Formula; Symmetry; System; Functional; Remark; Result; lab value
NaTiS2 (sodium titanium disulfide); R-3m, rhombohedral; -; PBEsol; -; S_298.15 112.36 J/(mol K); -
PbBrCl (lead bromide chloride); P21/m, monoclinic; temperature: 300; self-consistent phonons (a learned potential corrected by r²SCAN, on DFT's structure as the potential relaxed it when warm); -; "SCPH lowest static phonon frequency of the superlattice at 300 K with an interatomic potential corrected to the r2SCAN level 17 cm-1; SCPH static frequency of the lowest cell-doubling phonon at 300 K with an r2SCAN-corrected MLIP 20 cm-1; static frequency of the lowest Γ-point optical phonon at 300 K from SCPH with an r2SCAN-corrected potential 34 cm-1; anharmonicity metric σA (SCPH, T = 300 K, relaxed with an MLFF corrected to the r2SCAN level) 0.4; vibrational contribution to the free energy at 300 K by SCPH with an interatomic potential corrected to the r2SCAN level -72.4 meV/atom; vibrational entropy at 300 K by SCPH in a potential corrected to r2SCAN 145.8 J/(mol K)"; -
La2PTe; P4/mmm, tetragonal; -; PBEsol; -; "directionally averaged linear coefficient of thermal expansion (CTE) at 300 K 11.04 ppm/K; Grüneisen constant γ at 300 K 1.734; Cp (300 K) 98.88 J/(mol K); S_298.15 157.20 J/(mol K)"; -
Cs2NiF6; Fm-3m; -; self-consistent phonons (a learned potential corrected by PBEsol, on DFT's structure as the potential relaxed it when warm); -; "lowest dynamically stable temperature from SCPH with a PBEsol-corrected potential 0.0 K; lowest static phonon frequency among modes that double the unit cell at 300 K from SCPH using a potential corrected to PBEsol 31 cm-1; static SCPH frequency of the lowest Γ-point optical mode at 300 K with a PBEsol-corrected potential 57 cm-1; minimum static SCPH frequency in the superlattice at 300 K with a PBEsol-corrected potential 22 cm-1; lattice vibrational contribution to the entropy at 300 K within SCPH on a PBEsol-corrected potential 285.3 J/(mol K); vibrational free energy at 300 K (SCPH, PBEsol-corrected ML potential) -7.5 meV/atom"; -
rock-salt rubidium iodide (RbI); Fm-3m, cubic; P = 2 GPa; LDA; -; "Cp (300 K) 50.28 J/(mol K); S_298.15 105.58 J/(mol K)"; "RbI (B1, Fm-3m) at ambient pressure: standard entropy = 118.4 J/(mol K) (298.15 K); RbI (rock-salt, Fm-3m) at ambient pressure: heat capacity = 52.28 J/(mol K) (298 K)"
CdGeN2 (cadmium germanium nitride); R-3m, rhombohedral; -; PET-OMAD-S (machine-learned potential); -; "lowest ω_opt(Γ) (< 0 if imaginary) 89.07 cm-1; directionally averaged linear coefficient of thermal expansion (CTE) at 300 K 10.53 ppm/K; linear thermal expansivity normal to the c-axis at 300 K 15.40 ppm/K; c-axis coefficient of thermal expansion (CTE) at 300 K 0.765 ppm/K; Grüneisen constant γ at 300 K 1.875; Cp (300 K) 82.52 J/(mol K)"; -
rock-salt hafnium(IV) carbide (HfC); -; -; PBE; -; "directionally averaged linear coefficient of thermal expansion (CTE) at 300 K 5.706 ppm/K; Grüneisen constant γ at 300 K 1.633; Cp (300 K) 38.48 J/(mol K); S_298.15 40.42 J/(mol K)"; linear thermal expansion coefficient = 6.4 10⁻⁶/K (cubic, 298 to 1273 K), heat capacity = 38.2 J/(mol K), standard entropy = 41.21 J/(mol K) (298 K)
dhcp lanthanum metal (La); P63/mmc, hexagonal; -; PBEsol; -; "lowest ω_opt(Γ) (< 0 if imaginary) 32.27 cm-1; c-axis coefficient of thermal expansion (CTE) at 300 K 18.54 ppm/K; Grüneisen constant γ at 300 K 0.226; Cp (300 K) 25.84 J/(mol K); S_298.15 57.99 J/(mol K)"; linear thermal expansion coefficient = 15 10⁻⁶/K (along c, 293 K), Grüneisen parameter = 1 (approximate), heat capacity = 27.11 J/(mol K) (α, 298 K), standard entropy = 56.9 J/(mol K) (298.15 K, evaluated compilation)
CsTaO3 (cesium metatantalate); P4mm, tetragonal; temperature: 300; self-consistent phonons (a learned potential corrected by r²SCAN, on DFT's structure as the potential relaxed it when warm); -; "vibrational contribution to the free energy at 300 K by SCPH with an interatomic potential corrected to the r2SCAN level 14.0 meV/atom; vibrational entropy at 300 K by SCPH in a potential corrected to r2SCAN 134.0 J/(mol K); dynamical stabilization temperature (SCPH, r2SCAN-corrected potential) 0.0 K"; -
Ta3BN; Pnma, orthorhombic; -; PBEsol, quasi-harmonic to first order, at constant pressure; -; heat capacity at constant pressure at 300 K by PBEsol 102.0 J/(mol K); -
ScNi2Ga; Fm-3m; -; PBEsol; -; "lowest ω_opt(Γ) (< 0 if imaginary) 130.8 cm-1; directionally averaged linear coefficient of thermal expansion (CTE) at 300 K 14.04 ppm/K; Grüneisen constant γ at 300 K 2.083; Cp (300 K) 97.92 J/(mol K); S_298.15 131.20 J/(mol K)"; -
Hf; Fm-3m; -; PET-OMAD-S (machine-learned potential); -; "directionally averaged linear coefficient of thermal expansion (CTE) at 300 K 2.336 ppm/K; Grüneisen constant γ at 300 K 0.408; Cp (300 K) 24.67 J/(mol K); S_298.15 51.16 J/(mol K)"; "Hf (P63/mmc): linear thermal expansion coefficient = 6.01 10⁻⁶/K (273 to 373 K), Grüneisen parameter = 0.98, standard entropy = 43.6 J/(mol K) (298.15 K, evaluated compilation); Hf (hcp, P63/mmc): heat capacity = 26.1 J/(mol K) (293 K)"
TcAlSi; P4/nmm, tetragonal; -; PET-OMAD, quasi-harmonic to first order, at constant pressure (on a structure that the potential relaxed and DFT didn't); -; constant-pressure heat capacity at 300 K from a machine-learning potential 65.1 J/(mol K); -
BeH2 (beryllium dihydride); P42/mnm, tetragonal; -; LDA; doubtful; "directionally averaged linear coefficient of thermal expansion (CTE) at 300 K 11.48 ppm/K; linear thermal expansivity normal to the c-axis at 300 K 17.96 ppm/K; c-axis coefficient of thermal expansion (CTE) at 300 K -1.460 ppm/K; Grüneisen constant γ at 300 K 1.068; Cp (300 K) 28.101 J/(mol K); S_298.15 18.525 J/(mol K)"; BeH2 (phase not stated): standard entropy = 4.2 cal/(mol K) (298 K)
LuZr2B6; R-3m, rhombohedral; -; PET-OMAD-S (machine-learned potential); -; "directionally averaged linear coefficient of thermal expansion (CTE) at 300 K 10.58 ppm/K; Grüneisen constant γ at 300 K 2.635; Cp (300 K) 156.69 J/(mol K); S_298.15 129.96 J/(mol K)"; -
HfNi2Si2; I4/mmm, tetragonal; -; PBEsol; -; "lowest ω_opt(Γ) (< 0 if imaginary) 139.2 cm-1; directionally averaged linear coefficient of thermal expansion (CTE) at 300 K 8.788 ppm/K; Grüneisen constant γ at 300 K 1.813; Cp (300 K) 111.70 J/(mol K); S_298.15 132.75 J/(mol K)"; -
ordered Cs0.25K0.75I; Pm-3m, cubic; -; PBEsol; -; "average high-frequency dielectric constant 2.913; directionally averaged linear coefficient of thermal expansion (CTE) at 300 K 43.20 ppm/K; Cp (300 K) 52.72 J/(mol K); S_298.15 115.04 J/(mol K); n_avg (long-wavelength limit, mean over directions) 1.707; linear birefringence (e-ray index minus o-ray index) 0.000"; -
ZrNi2Si2; Fmmm, orthorhombic; -; PET-OMAD-S (machine-learned potential); -; "directionally averaged linear coefficient of thermal expansion (CTE) at 300 K 10.46 ppm/K; Grüneisen constant γ at 300 K 1.926; Cp (300 K) 110.95 J/(mol K); S_298.15 125.45 J/(mol K)"; -
LaRe4Ge2; I41/amd, tetragonal; element: Ge; r²SCAN, harmonic; -; "band-edge frequency ratio f_upper/f_lower of the first phononic bandgap calculated with r2SCAN (1 if no gap exists) 1; phonon zero-point energy computed with the r2SCAN functional 29.8 meV/atom; lattice vibrational entropy (r2SCAN, T = 298 K) 236.6 J/(mol K); average vibrational frequency of Ge (r2SCAN) 192 cm-1; r²SCAN average force constant of germanium 166 N/m; r2SCAN rms vibrational amplitude of Ge per Cartesian direction at 0 K 0.0363 angstrom"; -
CaPtGe; Pnma, orthorhombic; element: Ge; a learned potential, harmonic, on a structure that the potential relaxed and DFT didn't; -; "ω_upper/ω_lower of the lowest phonon gap (MLIP, 1 if none) 1.07; EZP (ML potential) 27.5 meV/atom; vibrational entropy at 298 K by a learned potential 109.5 J/(mol K); Ge phonon band center (MLIP) 161 cm-1; one-dimensional root-mean-square displacement of germanium at 298 K (MLIP) 0.083 angstrom"; -
MgMoF6; R-3, rhombohedral; -; harmonic phonons (r²SCAN+U, with PBE+U's Born charges); -; "lattice vibrational entropy at 298 K from r²SCAN+U harmonic phonons 188.0 J/(mol K); minimum phonon frequency over cell-doubling q-points calculated with r2SCAN+U (negative values indicate imaginary modes) 66 cm-1; first phononic bandgap edge ratio f_upper/f_lower from r2SCAN+U (1 when there is no gap) 1.1; highest zone-centre mode frequency from r²SCAN+U, neglecting LO–TO splitting 647 cm-1; frequency of the most unstable phonon mode from r²SCAN+U (negative, or 0 if all modes are stable) 0 cm-1; minimum Γ-point optical phonon frequency using r2SCAN with a Hubbard U correction (imaginary modes negative) 107 cm-1"; -
D022 niobium trialuminide (NbAl3); I4/mmm, tetragonal; -; PET-OMAD-S (machine-learned potential); -; "directionally averaged linear coefficient of thermal expansion (CTE) at 300 K 13.89 ppm/K; Grüneisen constant γ at 300 K 2.036; Cp (300 K) 90.56 J/(mol K); S_298.15 94.36 J/(mol K)"; -
Li2AgAsSe4; I-42m, tetragonal; -; a learned potential, harmonic, on a structure that the potential relaxed and DFT didn't; -; "ω_upper/ω_lower of the lowest phonon gap (MLIP, 1 if none) 1.28; EZP (ML potential) 36.0 meV/atom; vibrational entropy at 298 K by a learned potential 284.8 J/(mol K)"; -
Os; P63/mmc; -; PET-OMAD-S (machine-learned potential); -; "lowest ω_opt(Γ) (< 0 if imaginary) 168.2 cm-1; directionally averaged linear coefficient of thermal expansion (CTE) at 300 K 3.755 ppm/K; linear thermal expansivity normal to the c-axis at 300 K 2.689 ppm/K; c-axis coefficient of thermal expansion (CTE) at 300 K 5.886 ppm/K; Grüneisen constant γ at 300 K 1.534; Cp (300 K) 23.66 J/(mol K)"; linear thermal expansion coefficient = 5 10⁻⁶/K (hexagonal, 298 K), linear thermal expansion coefficient = 4.9 10⁻⁶/K (hcp, in the basal plane), linear thermal expansion coefficient = 5.8 10⁻⁶/K (hexagonal, along c, 298 K), Grüneisen parameter = 2 (close-packed), heat capacity = 24.7 J/(mol K) (298.15 K, evaluated compilation)
Ti2WGe2; P4/mbm, tetragonal; element: Ge; PBEsol, harmonic; -; "PBEsol first phonon gap edge ratio (upper/lower, 1 if gapless) 1; ZPE (PBEsol) 38.7 meV/atom; S_vib (298 K, PBEsol) 141.0 J/(mol K); phonon band centre of the Ge sublattice (DFT-PBEsol) 219 cm-1; Ge-sublattice mean force constant with the PBEsol functional 228 N/m; Ge RMS thermal displacement per Cartesian direction at 0 K from PBEsol 0.035 angstrom"; -
Na2AgVSe4; I-42m, tetragonal; element: Na; a learned potential, harmonic, on a structure that the potential relaxed and DFT didn't; -; "ω_upper/ω_lower of the lowest phonon gap (MLIP, 1 if none) 1.21; EZP (ML potential) 25.4 meV/atom; vibrational entropy at 298 K by a learned potential 332.0 J/(mol K); Na phonon band center (MLIP) 118 cm-1; one-dimensional root-mean-square displacement of sodium at 298 K (MLIP) 0.229 angstrom"; -
zircon-type LuPO4; I41/amd; -; PBEsol; -; "lowest ω_opt(Γ) (< 0 if imaginary) 112.5 cm-1; directionally averaged linear coefficient of thermal expansion (CTE) at 300 K 4.560 ppm/K; linear thermal expansivity normal to the c-axis at 300 K 4.192 ppm/K; c-axis coefficient of thermal expansion (CTE) at 300 K 5.295 ppm/K; Grüneisen constant γ at 300 K 0.864; Cp (300 K) 100.98 J/(mol K)"; linear thermal expansion coefficient = 6.44 10⁻⁶/K (zircon, 298 to 1273 K, average over axes, high-temperature XRD), linear thermal expansion coefficient = 6 10⁻⁶/K (in the basal plane, 298 to 1273 K, high-temperature powder XRD), linear thermal expansion coefficient = 7.2 10⁻⁶/K (along c, 298 to 1273 K, high-temperature powder XRD), heat capacity = 99.72 J/(mol K) (298.15 K, fit to adiabatic and drop calorimetry)
NaTmTl2; Fm-3m, cubic; -; PBEsol, quasi-harmonic to first order, at constant pressure; -; heat capacity at constant pressure at 300 K by PBEsol 101.2 J/(mol K); -
La2SnSe4; I-42d, tetragonal; element: Sn; PBEsol, harmonic; -; "PBEsol first phonon gap edge ratio (upper/lower, 1 if gapless) 1; ZPE (PBEsol) 19.9 meV/atom; S_vib (298 K, PBEsol) 308.7 J/(mol K); phonon band centre of the Sn sublattice (DFT-PBEsol) 60 cm-1; Sn-sublattice mean force constant with the PBEsol functional 32 N/m; Sn RMS thermal displacement per Cartesian direction at 0 K from PBEsol 0.0542 angstrom"; -
Y2NbBe4S; R-3m, rhombohedral; element: Be; PBEsol, harmonic, at constant volume; -; vibrational heat capacity at 298 K from PBEsol harmonic phonon calculations 157.6 J/(mol K); -
scheelite strontium tungsten oxide (SrWO4); I41/a, tetragonal; -; PET-OMAD-S (machine-learned potential); -; "directionally averaged linear coefficient of thermal expansion (CTE) at 300 K 11.63 ppm/K; Grüneisen constant γ at 300 K 1.082; Cp (300 K) 117.00 J/(mol K); S_298.15 144.00 J/(mol K)"; linear thermal expansion coefficient = 10 10⁻⁶/K (scheelite, single crystal, along b), heat capacity = 125.5 J/(mol K) (298 K), standard entropy = 134 J/(mol K) (298 K)
orthorhombic nickel monosilicide (NiSi); Pnma, orthorhombic; -; PBEsol, quasi-harmonic to first order, at constant pressure; -; heat capacity at constant pressure at 300 K by PBEsol 44.4 J/(mol K); heat capacity = 46.3 J/(mol K) (290 to 373 K)